DFT results

Cr3B4 in Immm, #71; GGA-PBE; volume: 8.0 Å³ per atom [lab value: volume 8.20 Å³/atom (diffraction)]
Ni4Ta in R-3m, #166; HSE (remark: doubtful); volume: 13.0 Å³ per atom
K2GeAs2 in Ibam; rev-vdW-DF2; volume: 31.3 Å³ per atom [lab value: volume 30.58 Å³/atom (diffraction)]
Ga4Mn2Hf3 in C2/m, #12; r²SCAN; volume: 16.9 Å³ per atom
Ir2AsO5 in Immm, #71; r²SCAN+rVV10; volume: 10.3 Å³ per atom
Ni2GeSe4 in Pnma, #62; r²SCAN; volume: 20.3 Å³ per atom
antifluorite magnesium silicide; SCAN; volume: 21.1 Å³ per atom [lab value: volume 21.22 Å³/atom (diffraction)]
PaScRa2O6 in Fm-3m, #225; r²SCAN; volume: 16.1 Å³ per atom
TcRbF6 in R-3m, #166; r²SCAN; volume: 16.4 Å³ per atom
W2HfSe4Te2 in P3m1, #156; r²SCAN+rVV10; volume: 23.4 Å³ per atom
SnZrS4 in P-4m2, #115; PET-MAD-S 1.6+D3(BJ) (machine-learned potential); volume: 23.3 Å³ per atom
MoMgCa2O6 in P-1, #2; r²SCAN; volume: 12.7 Å³ per atom
ordered AlSnSe1.5S0.5 in Fmm2, #42, -3% uniaxial strain along [010]; r²SCAN; volume: 25.5 Å³ per atom
PbZr2P in P6_3/mmc, #194, -1% biaxial strain in the (10-10) plane; r²SCAN; volume: 21.7 Å³ per atom
AuPdHf in I4mm, #107; r²SCAN; volume: 17.5 Å³ per atom
WAg in Pm-3m, at 3 GPa; EAM (force field); volume: 16.3 Å³ per atom
Mn8GeSbTe4 in Cmmm, #65; r²SCAN; volume: 26.0 Å³ per atom
Hf6ON in R-3, #148; r²SCAN; volume: 17.2 Å³ per atom
ordered Mg0.5Zn0.5S0.25Se0.75 in P-42_1m, #113, 2 + 2 superlattice; HSE; volume: 23.7 Å³ per atom
Mn3MgBr8 in R-3m, #166; r²SCAN+U+rVV10; volume: 26.9 Å³ per atom
ScSbTe2I2 in C2/m; r²SCAN+D4; volume: 37.1 Å³ per atom
Al10Fe2Lu in Cmcm, #63; r²SCAN; volume: 15.1 Å³ per atom
Ag2IrI6 in R-3; LDA; volume: 29.5 Å³ per atom
Zr4BN2 in C2/m, #12; r²SCAN; volume: 14.8 Å³ per atom
PdAg6F12 in R-3, #148; r²SCAN; volume: 14.7 Å³ per atom
In4NAs2Sb in P3m1, #156; HSE; volume: 26.4 Å³ per atom
CaSnP2O8 in C2/m, #12; r²SCAN; volume: 12.6 Å³ per atom
Rb2Tl2Te3 in C2/m; r²SCAN+rVV10; volume: 43.1 Å³ per atom
α-MoO3 in Pnma, +1.6% biaxial strain in the (010) plane; rev-vdW-DF2; volume: 13.1 Å³ per atom [lab value: unstrained MoO3 (Pnma): volume 12.69 Å³/atom (diffraction)]
Al9Co4Ti11 in Cmmm, #65; r²SCAN; volume: 15.1 Å³ per atom
silver indium telluride (AgInTe2) in I-42m, #121, -1% biaxial strain in the (110) plane; GGA-PBEsol; volume: 32.3 Å³ per atom [lab value: unstrained AgInTe2 (I-42d): volume 33.02 Å³/atom (diffraction)]
VTi in Imma, #74; SOGGA; volume: 14.7 Å³ per atom